Computed values

| crystal | symmetry | functional | result | experimental value |
|---|---|---|---|---|
| KU2Se6 | Immm | HSE06 | calculated band gap Eg 0.0 eV | - |
| cubic TaC (100) grown on monoclinic Ni₃Sn₄ (001), lattice match 3 | - | r2SCAN+rVV10 | work of separation 1.80 J/m²; shortest interatomic distance across the interface 1.94 Å; contact potential difference -0.818 eV | - |
| W₃TeSe₅(310) surface | Cmc2₁ | r2SCAN+rVV10 | surface energy σ 1.2 J/m² | - |
| Li₂PtPoO₆ | Pnn2 | r2SCAN shifted to the HSE06 gap | n (E ∥ a, λ = 589 nm) 2.62; refractive index n along [010] at λ = 589 nm 3.56; refractive index nc at 589 nm 3.05 | - |
| AgReO4 | Pmn21 | r2SCAN | ΔE_hull 31 meV atom⁻¹; E_coh per atom 5.01 eV/atom; ρ 6.34 g/cc; DFT+SOC formation energy -1.370 eV/atom | AgReO4 (I41/a): density = 7.05 g/cm³ (298 K), formation enthalpy = -1.272 eV per atom |
| ScSn(101) surface | Cmcm | r2SCAN | electron work function 4.3 eV | - |
| BaBeSiO₄ | Cm | r2SCAN | highest polar longitudinal optical phonon frequency 1064 cm^-1 | - |
| Mg3SeS2 | Cc | r2SCAN | αe 0.828; electron polaron binding energy 41 meV; electron polaron effective mass 0.30 m_e; effective longitudinal optical phonon frequency 50 meV | - |